Calculated properties

Experiment gives LaP (Fm-3m) at ambient pressure a volume of 27.34 Å³/atom (diffraction).
Q: What does LDA give for rock-salt lanthanum phosphide (at 6 gigapascals)?
A: The V/N is 24.7 Å³ per atom.

Task: estimate the r2SCAN result for RbLi₂BO₃ (No. 155).
Answer: ΔHf -2.24 eV atom⁻¹

Q: What does PBE0@PBE give for MgZn2S3 (I-4m2)?
A: The theoretical direct band gap is 4.382 eV.

Task: estimate the r2SCAN result for LuYAc₂S₆ (No. 14).
Answer: density 5.81 g/cm^3, decomposition energy ΔEd (compound minus competing phases) -4 meV/atom and E_coh 5.81 eV atom⁻¹

Task: estimate the PBEsol result for BeNi (Pm-3m).
Answer: C44 149.2 GPa, νH 0.283, longitudinal acoustic velocity (polycrystalline average) 7.120 km/s, transverse wave speed cT in a polycrystalline solid 3.915 km/s and Debye temperature from elastic wave velocities 633.5 K

Q: What does AM05 give for LiPN₂ (No. 122) (uniaxial strain ∥ [100]: +1%) (remark: doubtful)?
A: The directional harmonic mean hole mass ⟨1/mh*⟩⁻¹ is 1.185 m_0.

Q: What does HSE06 give for Na₃GaP₂ (No. 122)?
A: The theoretical band gap is 1.70 eV.

Q: What does r2SCAN give for K2Pt2In (C2/c)?
A: The density is 7.19 g/cm^3, the decomposition energy ΔEd (compound minus competing phases) is 20 meV/atom, the E_coh is 3.44 eV atom⁻¹ and the Fermi-level density of states is 0.33 per eV per atom.

Task: estimate the B3LYP-D3(BJ) result for HF with formic acid, 250 °C, 10000 Pa (remark: the pressure is the additive's, beside 1,000 Pa of HF).
Answer: energy of the helper-assisted saddle point on oxide 0.23 eV

Q: What does r2SCAN give for Cs2GaSbF6 (C2/m) (no spin)?
A: The density is 4.32 g/cm^3 and the E_coh is 3.88 eV atom⁻¹.

Task: estimate the r2SCAN result for Mn₂Ir (No. 62).
Answer: density 12.07 g/cm^3, decomposition energy ΔEd (compound minus competing phases) -7 meV/atom, E_coh 4.93 eV atom⁻¹ and Fermi-level density of states 0.45 per eV per atom

Q: What does HSE06 give for K₂TlSbS₃ (No. 8)?
A: The theoretical minimum direct band gap is 3.17 eV.

Task: estimate the PBE result for the (010) facet of SiGe (No. 40) (d_slab = 11.1 Å, hydrogen termination).
Answer: CBM depth below vacuum 3.67 eV

Q: What does r2SCAN give for KPd₃BiS₂ (No. 166)?
A: The total magnetic moment per atom is 0.00 μ_B/atom.

Q: What does r2SCAN give for SrAg₂In (No. 51)?
A: The density is 6.93 g/cm^3, the decomposition energy ΔEd (compound minus competing phases) is 34 meV/atom, the E_coh is 2.81 eV atom⁻¹ and the Fermi-level density of states is 0.43 per eV per atom.

Experiment gives TiB2 (P6/mmm) a C44 of 263.2 GPa (single crystal, 300 K, rectangular parallelepiped resonance), a Poisson's ratio of 0.11 (AlB2 type), a longitudinal speed of sound of 10.79 km/s (ceramic, sample density 4.36 g/cm3), a transverse speed of sound of 7450 m/s (ceramic, ultrasonic) and a Debye temperature of 807 K (calorimetric, low-temperature heat capacity).
Task: estimate the PBEsol result for hexagonal titanium diboride.
Answer: C44 274.6 GPa, ω_max(Γ) of the simulation cell 910.5 cm^-1, νH 0.119, longitudinal acoustic velocity (polycrystalline average) 11.68 km/s, transverse wave speed cT in a polycrystalline solid 7.683 km/s and Debye temperature from elastic wave velocities 1233 K

Task: estimate the PBE result for TiTaRu₂ (No. 225).
Answer: density 11.67 g/cm^3, decomposition energy ΔEd (compound minus competing phases) -10 meV/atom, E_coh 7.27 eV atom⁻¹ and Fermi-level density of states 0.90 per eV per atom

Task: estimate the r2SCAN result for NaGdNiH6 (F-43m).
Answer: highest Γ-point phonon frequency without LO–TO splitting 1449 cm^-1, lowest optical phonon frequency 163 cm^-1 and in-phase vibration frequency of H and its periodic replicas 1020 cm^-1

Q: What does PBE give for HfSiC₂ (No. 160) (+1.2% biaxial strain parallel to (0001)) (remark: doubtful)?
A: The directional harmonic mean hole mass ⟨1/mh*⟩⁻¹ is 1.411 m_0.

Q: What does VASP (HSE06 on PBE+U geometries) give for the Ca defect in Ga₁₇In₁₉N₃₆ (layer thickness 10 nm)?
A: The Et − Ev is 0.5157 eV, the classical barrier for electron capture is 0.179 eV and the log₁₀ of the Shockley-Read-Hall (SRH) carrier lifetime is -7.48 s.

Q: What does PET-OMAD-S (machine-learned potential) give for Hf₂ZrC₂N (No. 164)?
A: The softest optical mode frequency at q = 0 (negative if unstable) is 101.8 cm^-1.

Q: What does LDA give for Heusler ScPd₂Sn (No. 225)?
A: The density of states N(E) averaged over approximately EF ± 0.2 eV is 0.479 states/eV per atom and the average Fermi velocity is 4.882 10⁵ m/s.

Q: What does r2SCAN+rVV10 give for AgZr3Se6 (P31m) (no spin)?
A: The ΔHf is -1.32 eV atom⁻¹.

Task: estimate the r2SCAN result for NaVSb (No. 51).
Answer: density 4.47 g/cm^3, decomposition energy ΔEd (compound minus competing phases) 65 meV/atom, E_coh 3.11 eV atom⁻¹ and Fermi-level density of states 0.19 per eV per atom

Q: What does r2SCAN with spin-orbit coupling give for ZnThTeO₆ (No. 149)?
A: The r2SCAN spin splitting at the valence band maximum is 74 meV, the conduction-band-edge spin splitting calculated with r²SCAN is 1 meV, the r2SCAN Rashba coefficient αR at the CBM is 0.09 eV Å, the proportion of conduction band edge spin polarization along one axis, r2SCAN meta-GGA is 56 % and the r²SCAN-calculated overall uniaxial share of spin polarisation at the conduction band edge is 56 %.

When CrS (C2/c) is measured, the ordered moment is 3.4 μB (for Cr, 77 K).
Q: What does r2SCAN give for chromium monosulfide (CrS) (No. 194)?
A: The largest atomic magnetic moment is 3.34 μB, the saturation magnetization is 0.00 T, the magnitude of the spin polarisation P at the Fermi energy is 0.0 % and the energy change from FM to the most stable non-FM ordering is -85 meV per magnetic atom.

Task: estimate the r2SCAN result for Ti₃Ru₂Os₃Be₂ (No. 166).
Answer: bulk modulus B 242 GPa

Task: estimate the r2SCAN result for tetragonal barium cyanamide.
Answer: total magnetic moment per atom 0.00 μ_B/atom

Q: What does PBEsol give for MgCdTe₂ (No. 115)?
A: The directional harmonic mean hole mass ⟨1/mh*⟩⁻¹ is 0.278 m_0, the shear modulus (VRH average) is 12.70 GPa, the modulus of elasticity (Hill average) is 34.34 GPa, the C11 is 60.21 GPa and the C12 is 23.71 GPa.

Task: estimate the r2SCAN+U result for Rb₂CaNiF₆ (No. 123).
Answer: density 4.08 g/cm^3 and decomposition energy ΔEd (compound minus competing phases) 24 meV/atom

Task: estimate the HSE06@PBE result for α-beryllium sulphate (ε_biax = +2.4% in the (001) plane, all other strains zero).
Answer: theoretical direct band gap 8.971 eV

Task: estimate the PBEsol result for Sr₂ZrTiO₆ (No. 99).
Answer: average high-frequency dielectric constant 5.026, direction-averaged n(0) 2.242 and ne − no -0.083